- SrFeRhSi2 (space group I-4m2): r2SCAN calculated band gap 0.00 eV
- Fe3Cr12S20 (space group P-1): r2SCAN calculated band gap 0.00 eV
- CeRu4Sn6 (space group I-42m): r2SCAN calculated band gap 0.00 eV
- CaRhAs (space group P2_13), at 2 GPa: SCAN calculated band gap 0.00 eV
- CsTaS3 (space group P63mc): an optimally tuned hybrid with spin-orbit coupling calculated band gap 1.47 eV
- IrN2 (space group P21/c), +1.5% uniaxial strain along [100], other dimensions held: HSE06 calculated band gap 1.17 eV
- KIn4I5 (space group I4/m): HSE06 calculated band gap 2.06 eV
- ScAlN2 (space group Pmc21): TASK calculated band gap 2.67 eV
- 2H-LiNbSe2: HSE06 with spin-orbit coupling calculated band gap 1.00 eV
- Li2MgSnS4 (space group I-4): HSE06 calculated band gap 3.62 eV
- periclase (magnesium oxide), +1.5% uniaxial strain along [111], other dimensions held: HSE06 calculated band gap 6.36 eV; vs measured: unstrained MgO (Fm-3m): band gap 7.77 eV
- GaAlO3 (space group Cc): HSE06 calculated band gap 5.17 eV; vs measured: GaAlO3 (alloy, R-3c): band gap 6.45 eV (film, XPS energy-loss onset)
- VWIr6 (space group P-6m2): r2SCAN calculated band gap 0.00 eV
- NaCaBiBr6 (space group P-31c): HSE06 calculated band gap 4.50 eV
- ZnAl4As4Se (space group R3m): HSE06 calculated band gap 2.14 eV
- BaCeAcN3 (space group P2_1/m): r2SCAN calculated band gap 1.01 eV